DFT results

LaPt2Ga2 (space group I4/mmm)
functional: DFT (r2SCAN)
density of states at the Fermi level with spin-orbit coupling: 0.59 per eV per atom

HfB2(10-11)/MgTiO3(0001)
functional: r²SCAN+rVV10
remark: this method failed a lab check: work of separation
ideal work of separation: 1.33 J/m^2

α-plumbous oxide (space group P4/nmm, no. 129), -1% uniaxial strain along [110]
functional: PBE0-1/3
calculated minimum direct band gap: 4.439 eV
measured: unstrained PbO (P4/nmm): smallest direct gap 2.84 eV (300 K, optical absorption)

Pd4PtBi (space group C2/m)
functional: DFT (r2SCAN)
atomic volume: 16.4 Å3/atom

cobalt(IV) oxide (space group Pbcn, no. 60)
functional: r²SCAN+U
DOS(EF): 0.11 per eV per atom

CsW2O6 (space group Cmmm)
functional: DFT (r2SCAN)
K0: 102 GPa

TiPtSTe3 (space group P3m1, no. 156), neutral Pt-on-Ti antisite defect (Pt_Ti), 24-atom cell
functional: r²SCAN+rVV10
electronic DOS in a window of about ±0.4 eV centered on the Fermi energy: 0.398 states/eV per atom
electron spin polarization in an energy window around EF: 15.82 %
maximum local spin moment: 0.158 μ_B

C14H10ClNO2 (space group Cc)
functional: r²SCAN+rVV10
average volume of carbon atoms by Bader partitioning: 10.0 Å^3
average volume of hydrogen atoms by Bader partitioning: 6.0 Å^3
average volume of oxygen atoms by Bader partitioning: 16.4 Å^3
average volume of nitrogen atoms by Bader partitioning: 13.7 Å^3
average volume of chlorine atoms by Bader partitioning: 30.2 Å^3

trihafnium tetranitride (space group Cmcm, no. 63)
functional: hybrid DFT (HSE06)
calculated bandgap energy: 0.77 eV
measured: Hf3N4 (I-43d): band gap 2.05 eV (soft X-ray absorption and emission spectroscopy)

Pm2Hf2O7 pyrochlore
functional: r²SCAN shifted to the HSE06 gap
threshold energy for direct absorption of 10 per micrometer: 6.70 eV
α_dir(589 nm): 0.00 per μm
ideal solar cell efficiency for a 0.5 μm thick absorber with direct absorption only: 0.0 %

AlB2PAs2 (space group Imm2), at 10 GPa
functional: DFT (PBEsol)
wavenumber of the lowest-lying optical phonon at the Brillouin zone centre (negative if imaginary): 125.4 cm⁻¹
lattice thermal conductivity at 300 K, averaged over x, y and z: 108.9 W/m-K
directionally averaged lattice thermal conductivity at 300 K without isotope scattering: 109.8 W/m-K

In(101) on a CaF2(111) (fluorite type) substrate
functional: r²SCAN+rVV10
remark: this method failed a lab check: a work of adhesion's change between two substrates
ideal work of separation: 0.29 J/m^2
work of adhesion (capped at twice the metal surface energy): 0.29 J/m^2
equilibrium contact angle: 117 °

SrCa2Mg (space group P4/mmm, no. 123)
functional: DFT (r2SCAN)
interband ε2 at 0.5 eV: 39
interband ε2 at 0.75 eV: 20
interband ε2 at 1 eV: 13
interband ε2 at 1.25 eV: 12
interband ε2 at 1.5 eV: 11
interband ε2 at 2 eV: 4.8

YSc2N3 (space group P-3m1, no. 164), N interstitial (N_i)
functional: r²SCAN with HSE06 band edges
remark: further charges may be stable
number of unpaired electrons per defect of charge +3: 0.00
number of unpaired electrons per defect of charge +2: 1
number of unpaired electrons per defect of charge +1: 2
number of unpaired electrons per defect of charge 0: 1
number of unpaired electrons per defect of charge -1: 0.00

Ca2CuZn2As3 (space group P63/mmc, no. 194)
functional: DFT (r2SCAN)
static relative permittivity: 19.1

ZnHfO3 (space group R3c, no. 161)
functional: DFT (r2SCAN)
modulus of rigidity (G): 83 GPa
Young's modulus: 217 GPa

CaReF6 (space group R-3m), on the lattice of SrReF6
functional: DFT (r2SCAN)
calculated bandgap energy: 2.62 eV

LaIr3Cu2 (space group P6/mmm)
functional: DFT (r2SCAN)
modulus of rigidity (G): 78.8 GPa
Young's modulus: 208 GPa
Poisson's ratio (μ): 0.32
volumetric mass density: 14 g/cc
bulk modulus: 192 GPa
universal anisotropy index A^U: 0.09

NaCu3Te2 (space group R-3m, no. 166)
functional: r²SCAN shifted to the HSE06 gap
calculated energy difference ΔE (absorption onset minus band gap): 0.06 eV
threshold energy for direct absorption of 10 per micrometer: 2.26 eV
α_dir(589 nm): 6.5 per μm
ideal solar cell efficiency for a 0.5 μm thick absorber with direct absorption only: 28.7 %

ZnInSnS4 (space group Imma, no. 74)
functional: DFT (r2SCAN)
electric field gradient Vzz at Zn: 0.50 ×10²¹ V/m²
η of the EFG at Zn: 0.15
magnitude of CQ(Zn): 1.47 MHz
highest nuclear quadrupole resonance frequency of zinc: 0.439 MHz
electric field gradient Vzz at In: 1.13 ×10²¹ V/m²
η of the EFG at In: 0.73

lanthanum diarsenide (space group Cc, no. 9), Se atom occupying an As lattice site (Se_As), site 4a at 0.2 0.38 0.1, in the growth that favours it most
functional: r²SCAN with HSE06 band edges
remark: further charges may be stable
E_form at the VBM (q = +1): -0.26 eV
E_form at the VBM (q = 0): 0.78 eV

antifluorite Mg2Ge (space group Fm-3m)
functional: vdW-DF3-opt2
shear modulus (isotropic average): 44.2 GPa
isotropic Young's modulus: 103 GPa
Poisson's ratio of a randomly oriented polycrystal: 0.168
elastic stiffness c11: 112 GPa
elastic stiffness c12: 22.0 GPa
elastic stiffness c13: 22.0 GPa
measured: shear modulus 46.8 GPa (Voigt average from measured stiffnesses), C11 117.9 GPa, C12 23 GPa (sound velocities)

amorphous germanium-silicon-sulfur (50 at.% Ge, 20 at.% Si and 30 at.% S)
functional: r²SCAN+rVV10
remark: a learned potential made the glass
specific mass: 3.75 g/cc

CoCu3Ga6 (space group P3m1, no. 156)
functional: DFT (r2SCAN)
electric field gradient Vzz at Co: 2.85 ×10²¹ V/m²
η of the EFG at Co: 0.00
magnitude of CQ(Co): 29.0 MHz
highest nuclear quadrupole resonance frequency of cobalt: 6.20 MHz

Co8Ga (space group I4/mmm, no. 139)
functional: DFT (r2SCAN)
lightness in the CIE L*a*b* color space: 84
a* value: -1
b* coordinate in CIELAB colour space: 6
CIE 1976 a,b chroma: 6

CsGeSb (space group P3m1, no. 156)
functional: hybrid DFT (HSE06)
calculated min. direct gap: 0.41 eV
calculated Eg (with SOC): 0.19 eV
calculated Eg^dir (with SOC): 0.23 eV

RaMnS2 (space group Cmcm, no. 63)
functional: DFT (r2SCAN)
average spin moment per Mn atom including induced moments: 4.78 μ_B

D0a NbPt3
functional: DFT (r2SCAN)
remark: without LO-TO splitting
highest Γ-point phonon frequency: 191 cm⁻¹

BaCu2O2 (space group I41/amd, no. 141)
functional: vdW-DF-C09
calculated bandgap energy: 1.47 eV

γ-magnesium dihydride (space group Pbcn, no. 60)
functional: DFT (r2SCAN)
hull distance: 0.0 meV per atom
energy of cohesion: 2.39 eV/atom
volumetric mass density: 1.48 g/cc
measured: MgH2 (P42/mnm): cohesive energy 658.3 kJ/mol (enthalpy of atomisation at 298 K); MgH2 (tetragonal, P42/mnm): density 1.45 g/cm³ (298 K)

NiAs-type AuSn, neutral Sn-site vacancy (V_Sn), Sn-rich
functional: DFT (r2SCAN)
E_form: 0.95 eV

BaSrTcO4 (space group I4mm)
functional: DFT (r2SCAN)
electric field gradient Vzz at Ba: -3.56 ×10²¹ V/m²
η of the EFG at Ba: 0.01
magnitude of CQ(Ba): 20.3 MHz
highest nuclear quadrupole resonance frequency of barium: 10.2 MHz
electric field gradient Vzz at Sr: -2.30 ×10²¹ V/m²
η of the EFG at Sr: 0.01